DFT results

Crystal  Space group  Case  Method  Remark  Result  observed
film of bcc Ta(110) on cubic BaO(100)  -  -  r²SCAN+rVV10 with HSE06 band edges  this method failed a lab check: a barrier's change between two metals on one substrate  electron barrier 0.0674 eV; hole barrier 3.16 eV  -
InAl3AsSb3  P3m1  on the lattice of GaAl3AsSb3  HSE12s  -  calculated band gap 1.12 eV  -
LiRuIn2  Fm-3m, cubic  (1 1 1) surface plane  DFT (PBEsol)  -  surface energy 1.02 J/m2  -
TaWTcC2N  Amm2, orthorhombic  pH: 7  a Pourbaix diagram (r²SCAN, with tabulated energies of ions and oxides)  -  driving force to decompose in water at pH 7 and 1.23 V 5.26 eV per atom; share of its atoms other than O and H that dissolve or leave as gas at pH 7 and 1.23 V 82 %; volume of the solids with oxygen that it turns into at pH 7 and 1.23 V, over its own 0.9  -
Mn2IrCo2PdGa2  P-4m2, tetragonal  -  DFT-LDA  -  net magnetic moment 1.11 μB/atom  -
CaPtCuAl5  Imm2, orthorhombic  -  r2SCAN meta-GGA  -  quadrupole coupling size (Cu) 2.02 MHz; highest NQR line (Cu) 1.04 MHz  -
AgInSn  C2/m, monoclinic  -  r²SCAN+SOC  -  density of states within about 0.2 eV of the Fermi level 0.438 states/eV per atom  -
Sc2AlC  P63/mmc  -  DFT (PBEsol)  -  formation energy -0.47 eV/atom  -
TeSe2  Cmmm, orthorhombic  -  r²SCAN+rVV10  -  interband ε2 (0.5 eV) 26; interband ε2 (0.75 eV) 9.5; interband ε2 (1 eV) 5.5; interband ε2 (1.25 eV) 4.7; interband ε2 (1.5 eV) 4.8; interband ε2 (2 eV) 5.2  -
Zr3TaN2  Cmcm, orthorhombic  -  r2SCAN meta-GGA  -  permittivity at 633 nm (ε1) 4.8; permittivity at 633 nm (ε2) 14  -
Sr4SbBiO  I4mm, tetragonal  -  HSE06 hybrid DFT  -  lowest optical phonon at the zone centre (negative if imaginary) 58.82 cm⁻¹  -
Si32Ge25Se43 glass  -  -  r²SCAN+rVV10  a learned potential made the glass  harmonic heat capacity (500 K) 0.392 J/(g K); harmonic heat capacity (600 K) 0.396 J/(g K)  -
CoPd6Cu  P4/mmm, tetragonal  -  r2SCAN meta-GGA  -  net magnetic moment 0.47 μB/atom  -
Ba2Zn6GaAl  C2/m, monoclinic  -  r2SCAN meta-GGA  -  electrons per atom (filled shells, Ga 4p) 3.5; band centre from the Fermi level (filled shells, Ga 4p) -2.42 eV; electrons per atom (filled shells, Al 3p) 3.5; band centre from the Fermi level (filled shells, Al 3p) -2.43 eV  -
SrLa2P2N6  P-1, triclinic  -  HSE06 hybrid DFT  -  calculated least direct gap 2.86 eV; calculated band gap with spin-orbit coupling 2.86 eV  -
WMn2Ni9  P4/mmm, tetragonal  -  r2SCAN meta-GGA  -  bulk modulus 208 GPa  -
KTh2(PO4)3 (potassium thorium phosphate)  C2/c, monoclinic  -  r2SCAN meta-GGA  -  electrons per atom (filled shells, P 3p) 1.0; band centre from the valence band top (filled shells, P 3p) -4.89 eV; electrons per atom (filled shells, O 2p) 4.9; band centre from the valence band top (filled shells, O 2p) -2.56 eV  -
KLi6TaO6  R-3m, rhombohedral  -  r2SCAN meta-GGA  -  rms displacement at 298 K (O, c) 0.077 Å; rms displacement at 298 K (O, perpendicular to c) 0.081 Å  -
MgV3Ru4  P4/mmm  -  r2SCAN meta-GGA  -  log moment slope with log volume 15.4; hydrostatic bulk modulus 198 GPa  -
ScCoSn2  Cmcm, orthorhombic  -  r2SCAN meta-GGA  -  states at the Fermi level per eV per atom of its element (Sc 3d) 0.57; states at the Fermi level per eV per atom of its element (Co 3d) 0.54; states at the Fermi level per eV per atom of its element (Sn 5s) 0.031; states at the Fermi level per eV per atom of its element (Sn 5p) 0.16  -
Mn2PdZn9  C2/m, monoclinic  -  r2SCAN meta-GGA  -  nearest neighbours (Mn–Zn) 2.65 Å; nearest neighbours (Zn–Zn) 2.65 Å; nearest neighbours (Pd–Zn) 2.69 Å  -
Sr5Si3  I4/mcm, tetragonal  -  r2SCAN meta-GGA  -  volume 32.3 Å³/atom  volume 32.17 Å³/atom (298 K, diffraction)
CaMgS2  R-3m, rhombohedral  -  AMSET without the carriers' screening of phonons (r²SCAN's bands fitted to HSE06's, with spin-orbit coupling)  -  share of polar phonons in the pure crystal's scattering of electrons at 900 K 98 %; ratio of the best axis's peak power factor with electrons at 900 K by AMSET to the worst axis's at that doping 1.2; peak power factor with electrons at 900 K by AMSET along the best axis 11.2 μW/(cm K²); conductivity with 10¹⁹ electrons per cm³ at 900 K by AMSET 13 S/cm; mobility with 10¹⁹ electrons per cm³ at 900 K by AMSET 8 cm²/(V s)  -
NaBi5Nb4O18  Cm, monoclinic  -  r2SCAN meta-GGA  -  volume 13.6 Å³/atom  -
Ca3Ga2As4  Pnnm, orthorhombic  -  r²SCAN with spin–orbit coupling  The undoped crystal's own electrons and holes change the coefficient by 10 μV/K or more up to 10¹⁸ per cm³ at 600 K and up to 10¹⁹ at 900 K, and the second set's often at heavier doping and lower temperature too. Those values, of which some even have their sign reversed, hang on the gap, and on giving electrons and holes the same relaxation time. r2SCAN usually makes a gap too narrow. HSE06 gives these bands a gap of 0.77 eV  undoped conductivity over relaxation time (c, 300 K) 3.6e-05 ×10¹⁸ per Ω m s; undoped conductivity over relaxation time (c, 600 K) 0.025 ×10¹⁸ per Ω m s; undoped conductivity over relaxation time (c, 900 K) 0.34 ×10¹⁸ per Ω m s  -
SiO2  I-42d  +3% uniaxial strain along [110], other dimensions held  r2SCAN meta-GGA  -  lowest optical phonon at the zone centre (negative if imaginary) 121.3 cm⁻¹; mean electronic relative permittivity 2.120; long-wavelength refractive index (mean over directions) 1.456  unstrained SiO2 (amorphous): electronic permittivity 2.098 (extrapolated from visible refractive index, refractive index dispersion), refractive index 1.46 (glass)
PbIn2ThBr8  P2/m, monoclinic  -  r²SCAN+rVV10  -  volume 38.1 Å³/atom  -
cubic SnTe(100) on a zircon-type TbVO4(110) substrate  -  -  r²SCAN+rVV10  -  work of separation 0.422 J/m²; shortest distance across 2.30 Å; interface dipole -0.682 eV  -
LaIrGe  P6_3/mmc, hexagonal  -  r2SCAN meta-GGA  -  field gradient Vzz (La) -11.8 ×10²¹ V/m²; field gradient's asymmetry (La) 0.00; quadrupole coupling size (La) 58.8 MHz; highest NQR line (La) 12.6 MHz; field gradient Vzz (Ge) 10.0 ×10²¹ V/m²; field gradient's asymmetry (Ge) 0.00  -
Sb2Te3  P-3m1  sheet, 2 layers  optB88-vdW  -  cleavage energy 0.33 J/m2  -
CaFeSb2  P4/nmm  at 1 GPa  r2SCAN meta-GGA  -  net magnetic moment 0.00 μB/atom  -
La2RuCu2  C2/m, monoclinic  -  r2SCAN meta-GGA  -  nearest neighbours (Cu–Cu) 2.45 Å; nearest neighbours (Ru–Cu) 2.50 Å; nearest neighbours (La–Ru) 2.81 Å  -